Computed values

Calculations on RbAg₃Se₂ (P-3m1) with HSEsol yield a computed band-gap energy of 2.45 eV.
With GGA-PBEsol, we obtain for Ca2ZnN2 (I4/mmm) a formation energy from the elements of -0.81 eV/atom. Measurements on it find a formation enthalpy of -378.9 kJ/mol (powder, high-temperature oxide melt drop solution calorimetry).
With GGA-PBE, we obtain for the (11-20) surface of TlBiSeTe (R3m) (6.5 Å film) a surface formation energy of 0.39 J m⁻².
With r²SCAN, we obtain for Ag₂CoF₅ (C2/c) an average volume per atom of 13.4 Å^3/atom.
Calculations on a two-dimensional structure of ZrS₂ (zirconium disulfide) (uniaxial strain of -0.75% parallel to the shortest primitive vector) with WC yield a lowest zone-centre optic mode frequency (negative when imaginary) of 156.8 cm-1.
With r²SCAN, we obtain for WOs₂Rh₂ (Cmcm) a formation energy from the elements of -0.10 eV/atom.
Calculations on cubic BAs (F-43m) with GGA-PBEsol yield a lattice parameter along the a axis of 4.778 angstrom, a density of 5.221 g/cm^3, an average distance from each atom to its closest neighbor of 2.069 angstrom and a mean B–neighbor distance (4 nearest neighbors) of 2.069 angstrom. Measurements on BAs (F-43m) find a = 4.777 Å (cubic, 298 K) and a density of 5.22 g/cm³.
Calculations on CsUO₃Br (P2₁/m) with r²SCAN yield a density of 5.66 g/cm^3, a ΔE vs. competing phases of -28 meV atom⁻¹ and a cohesive energy Ec of 5.52 eV/atom.